Simulation summary

With r²SCAN, we obtain for a Fe2Nb4N(111) slab in Fd-3m (terminated by 3 Fe over 3 Nb) a work function of 4.2 eV. Calculations on In3Mg2Y in Immm with r²SCAN yield a ρ_0λ of 24.8 10⁻¹⁶ Ω m², a ρ × λ (best axis) of 22.6 10⁻¹⁶ Ω m², a ρλ along the worst axis of 28.8 10⁻¹⁶ Ω m² and a degree of current spin polarization (negative when minority-spin dominated) of 8 %. Experimentally, MnGe (P213) has a bulk modulus of 106 GPa (cubic B20, powder, neutron diffraction under pressure). Calculations on manganese monogermanide in P213 with r²SCAN yield a G-modulus of 57.4 GPa, an elastic modulus of 138 GPa, a Poisson's ratio (μ) of 0.20, a mass per unit volume of 7.40 g/cm3, a bulk modulus of 78.0 GPa and a universal anisotropy of 0.02. With HSE, we obtain for Co2GaGe in Fm-3m (+3% biaxial strain in the (001) plane) a softest optical mode frequency at q = 0 (negative if unstable) of 171.7 cm-1. With r²SCAN, we obtain for Mg2LaGe2 in P4/mmm (remark: metallic, and in good metals electrons carry most of the heat) a Pugh's ratio B/G of 1.35, a longitudinal acoustic velocity of 5.14 km s⁻¹, a v_t of 3.14 km s⁻¹, a v_m of 3.47 km s⁻¹, a θ_D of 366 K and a minimum lattice thermal conductivity of 0.80 W/m-K. With r2SCAN+rVV10, we obtain for AlCuSr2 in R3m a reflectance at 450 nm of 59 %, a reflectance at 550 nm of 63 %, a reflectance at 633 nm of 70 % and a reflectance at 650 nm of 71 %. Calculations on the (10-10) surface of Pd7Ag2 in P-31m (8.3 Å film) with HSE (remark: doubtful: it includes the strain energy of another functional's geometry) yield an E_surf of 1.4 J/m^2. With r²SCAN, we obtain for Dy3La2Ge4 in P21/c a ħω_p (r²SCAN) of 1.81 eV, a r2SCAN square-wire resistivity ρ (w = 8 nm, T = 300 K) of 206.6 micro-ohm cm, an electron-phonon resistivity at 77 K in the Ziman approximation of 55.49 micro-ohm cm, a Drude momentum relaxation time at T = 300 K calculated with r²SCAN of 5.7 fs, a temperature coefficient of the phonon-limited resistivity at 300 K in r2SCAN of 0.344 % per K and a r2SCAN electrical resistivity anisotropy ratio (max/min) of 2.83.